Compound, Space group, Theory, Remark, B/G, Longitudinal sound velocity vL [km/s], Shear sound velocity [km/s], Mean sound velocity vm [km/s], TD [K], "κL,min [W/m·K]", observed
RbSn₂Br₅, No. 140, r2SCAN+rVV10, -, 1.53, 2.51, 1.48, 1.64, 154, 0.30, -
CsYMo₂O₈, No. 13, r²SCAN, -, 2.49, 3.58, 1.83, 2.05, 242, 0.63, -
Y₃Sc₂Ge₃, No. 193, r²SCAN, "metallic, and in good metals electrons carry most of the heat", 1.32, 5.58, 3.42, 3.78, 396, 0.86, -
CuCr₂O₆, No. 2, r2SCAN+U, -, 1.49, 5.10, 3.03, 3.36, 435, 1.2, -
Cr₃MnB₄, No. 25, r²SCAN, "metallic, and in good metals electrons carry most of the heat", 1.21, 9.46, 5.93, 6.53, 960, 2.9, -
NiGe(BO₃)₂, No. 148, r2SCAN+U, -, 1.73, 8.42, 4.81, 5.35, 777, 2.4, -
Bi₂AlTe₂BrCl₄, No. 15, r2SCAN+rVV10, -, 1.88, 2.73, 1.52, 1.69, 163, 0.33, -
Pt₂AuIn, No. 139, r²SCAN, "metallic, and in good metals electrons carry most of the heat", 4.05, 3.80, 1.64, 1.85, 215, 0.60, -
LaSc₂Ge₄, No. 71, r²SCAN, "metallic, and in good metals electrons carry most of the heat", 1.97, 4.81, 2.65, 2.95, 315, 0.72, -
BaRh4P2, P42/mnm, r²SCAN, "metallic, and in good metals electrons carry most of the heat", 3.38, 4.94, 2.28, 2.56, 301, 0.82, -
YScFe₂Ge₂C, No. 8, r²SCAN, "metallic, and in good metals electrons carry most of the heat", 1.68, 5.81, 3.35, 3.72, 442, 1.1, -
ScRh6Ga5, Cmmm, r²SCAN, "metallic, and in good metals electrons carry most of the heat", 2.59, 5.50, 2.78, 3.11, 385, 1.1, -
Sc₂Si₉B₃₆C, No. 8, r²SCAN, -, 1.24, 11.8, 7.34, 8.08, 1119, 3.2, -
Ni₃InSnS₂, No. 166, r²SCAN, "metallic, and in good metals electrons carry most of the heat", 2.17, 4.33, 2.31, 2.58, 304, 0.78, -
SrPtCu, No. 74, r²SCAN, "metallic, and in good metals electrons carry most of the heat", 2.51, 3.81, 1.94, 2.17, 242, 0.60, -
In(NH₃)(NH₂)F₂, No. 14, r2SCAN+rVV10, -, 2.57, 4.34, 2.20, 2.46, 355, 1.1, -
Ag₂HgI₄ (silver mercuric iodide), No. 111, r2SCAN+rVV10, -, 3.90, 2.09, 0.92, 1.03, 93, 0.20, "Ag2HgI4 (I-4): Debye temperature = 82 K (from elastic constants, longitudinal and transverse sound velocities)"
MnFe₂F₆, No. 136, r2SCAN+U, -, 3.23, 5.97, 2.79, 3.14, 403, 1.2, -
Cu2VSe4, P-42m, r2SCAN+rVV10, "metallic, and in good metals electrons carry most of the heat", 2.24, 2.91, 1.54, 1.72, 181, 0.41, -
Na₃Sr₃GaP₄, No. 186, r2SCAN+rVV10, -, 1.57, 4.96, 2.91, 3.22, 327, 0.70, -
Y2PdTe, Cmcm, r2SCAN+rVV10, "metallic, and in good metals electrons carry most of the heat", 2.30, 4.17, 2.19, 2.45, 247, 0.55, -
C₂₂H₁₈O₆, No. 5, r2SCAN+rVV10, -, 2.63, 3.94, 1.98, 2.22, 318, 1.0, -
Rb₃SbSe₃, No. 198, r2SCAN+rVV10, -, 1.91, 2.51, 1.40, 1.55, 139, 0.27, -
Sc₁₂PdIn₃, No. 123, r²SCAN, "metallic, and in good metals electrons carry most of the heat", 2.04, 4.96, 2.70, 3.01, 318, 0.72, -